Calculated properties

Within DFT-HSE06, the Be₂ZnTe₃ (010) surface (space group Cc) (6.1-Å-thick slab) is found to have a theoretical smallest valence-to-conduction band gap at the same k-point of 2.424 eV. Within DFT-r2SCAN, SrIr₂Zn (space group R3̄m) is found to have an electric field gradient Vzz at Sr of -12.6 ×10²¹ V/m², a Sr quadrupolar asymmetry parameter ηQ of 0.00, a magnitude of the Sr quadrupole coupling constant of 92.9 MHz, a highest-frequency Sr NQR line of 15.5 MHz, an electric field gradient Vzz at Zn of 11.6 ×10²¹ V/m² and a Zn quadrupolar asymmetry parameter ηQ of 0.00. BaYPt (space group P4/nmm) was studied in DFT-r2SCAN, where its magnetic moment on the barium atom equals 0.03 Bohr magnetons. Within r2SCAN+rVV10, CsLiCeS₃ (space group P2₁/m) is found to have an energy above the convex hull of 18 meV atom⁻¹, an E_coh of 4.48 eV atom⁻¹ and a mass density of 3.65 g cm⁻³. Gd₃Sn₇ (space group Cmmm) was studied in HSEsol, where its volume equals 25 A^3/atom. In the lab, it shows a volume of 25.91 Å³/atom (diffraction). Within HSE06 + SOC, conduction electrons in Rb₂Mg(H₂P₂O₇)₂·2H₂O (space group P1̄) is found to have a S (300 K, doping 1e+18 cm⁻³) of -406 μV K⁻¹, a S (300 K, doping 1e+19 cm⁻³) of -215 μV K⁻¹ and a S (300 K, doping 1e+20 cm⁻³) of -70 μV K⁻¹. Within DFT-r2SCAN, BaLaZnNbO₆ (space group P1) (remark: signs depend on the cell's orientation) is found to have a r33 of -8.99 pm/V, a r62 of 5.19 pm/V, a r61 of -4.97 pm/V, a r51 of 4.94 pm/V, a r22 of 4.60 pm/V and a r43 of -3.22 pm/V. Within DFT-r2SCAN, ScNiSb₂ (space group P4/nmm) is found to have a Sb 5p electron count per atom (filled states) of 3.6 and a band center ε_5p − EF of occupied Sb states of -3.63 eV. Within DFT-HSE06, TlInCdGeTe4 (space group I222) is found to have a theoretical energy gap of 0.5 eV. Within DFT-r2SCAN, MgPt₂In (space group Pmm2) is found to have a mean Mg Bader volume of 5.4 Å³, a mean Pt Bader volume of 23.5 Å³ and a mean In Bader volume of 14.4 Å³. ZrGa on 3C-SiC(001) was studied in r2SCAN with HSE06 band edges (remark: this method failed its lab check), where its n-type Schottky barrier height equals 0.52 eV and its p-type Schottky barrier height equals 1.70 eV. BaSrPdAg (space group F-43m) was studied in DFT-r2SCAN, where its Ba 5p electron count per atom (filled states) equals 6.0, its band center ε_5p − EF of occupied Ba states equals -13.98 eV, its Pd 4d electron count per atom (filled states) equals 9.7, its band center ε_4d − EF of occupied Pd states equals -2.50 eV, its Ag 4d electron count per atom (filled states) equals 9.9 and its band center ε_4d − EF of occupied Ag states equals -5.10 eV. The random-alloy phase of Gd₀.₅Bi₀.₅VO₄ (space group I4₁/amd) was studied in DFT-r2SCAN, where its volume equals 14 A^3/atom. Within r2SCAN+rVV10, CsRbAgBi (space group Ama2) is found to have an energy above the convex hull of 10 meV atom⁻¹, an E_coh of 2.23 eV atom⁻¹, a mass density of 5.46 g cm⁻³ and a ΔEf with SOC of -0.390 eV atom⁻¹. An Asᵢ center in GeAs₂O₄ (space group P2₁/c) was studied in r2SCAN with HSE06 band edges (remark: further charges may be stable), where its unpaired-electron count n_unp at a net charge of +3 equals 0.00, its unpaired-electron count n_unp at a net charge of +2 equals 1, its unpaired-electron count n_unp at a net charge of +1 equals 0.00, its unpaired-electron count n_unp at a net charge of 0 equals 1, its unpaired-electron count n_unp at a net charge of -1 equals 0.00 and its unpaired-electron count n_unp at a net charge of -3 equals 0.00. AgScTe₂ (space group P4̄m2) was studied in r2SCAN+rVV10 shifted to the HSE06 gap, where its theoretical blueshift of the absorption onset from the bandgap equals 0.53 eV, its direct-transition absorption onset at α = 10 × 10⁴ cm⁻¹ equals 2.77 eV, its 589 nm absorption coefficient due to k-conserving transitions equals 0.00 per μm and its η_max of an ideal 0.5 μm thick solar cell (direct transitions only) equals 8.4 %.